DFT results

hafnium silicate (HfSiO4) (space group I4_1/amd), Si-on-Hf antisite adjacent to an O vacancy
functional: HSE06
remark: some electrons of v_O(-3) may be the host's own
pairing energy (n-type limit, E_F = E_c, > 0 is attractive): -1.36 eV

Zr2TiZnN (space group P4/mmm)
functional: r²SCAN
shear modulus of elasticity: 84.4 GPa
elastic modulus: 214 GPa
Poisson's ratio: 0.27
calculated density: 6.34 g/cc
hydrostatic bulk modulus: 153 GPa
A^U: 0.38

Fe0.75Mn0.25B4 (space group Pnnm), chemically disordered alloy
functional: r²SCAN
E_form: -0.12 eV atom⁻¹

Sr3Ga2P4 (space group C2/c), substitutional O impurity at the P site, site 8f at 0.16 0.08 0.58
functional: r2SCAN with HSE06 band edges
number of unpaired electrons in the +1 charge state: 0.00
number of unpaired electrons in the 0 charge state: 1
number of unpaired electrons in the -1 charge state: 0.00

Ti4CuZn3 (space group P4/mmm)
functional: r²SCAN
elastic constant C11: 171 GPa
elastic constant C12: 84.8 GPa
elastic constant C13: 100 GPa
elastic constant C33: 168 GPa
elastic constant C44: 107 GPa
elastic constant C66: 69.1 GPa

La4Co3FeO12 (space group P-1)
functional: r2SCAN+U shifted to the HSE06 gap
refractive index at 589 nm in a direction 12° from the a axis: 2.48
589 nm refractive index along an indicatrix axis inclined at 5° to b: 2.52
index of refraction at 589 nm for light polarized 12° from the c-axis: 2.62

YMnRuSi2 (space group I-4m2)
functional: r²SCAN
DOS(E_F): 0.26 per eV per atom

CsKS (space group Pnma)
functional: r2SCAN+rVV10
hole mass along the b-axis: 2.6 m_e
m_h* along a: 4.5 m_e
m_h* (∥ c): 6.0 m_e

Ca3FeN3 (space group P6_3/m), at 600 K
functional: r²SCAN
median free path ℓ of the phonons that carry heat: 17 nm
κ-weighted median phonon speed: 3.7 km s⁻¹
median τ_ph (heat carriers): 3.6 ps

kesterite copper zinc germanium sulfide (space group I-4)
functional: optB88-vdW
theoretical band gap: 0.46 eV
expt.: band gap 2.11 eV (10 K, optical transmission)

orthorhombic BaI2 (space group Pnma)
functional: PBE0
theoretical smallest valence-to-conduction band separation at the same k-point: 5.12 eV

Ti2TaNbC3 (space group Cm), 1 + 1 superlattice
functional: PET-OMAD-S (machine-learned potential)
E_form: -0.82 eV atom⁻¹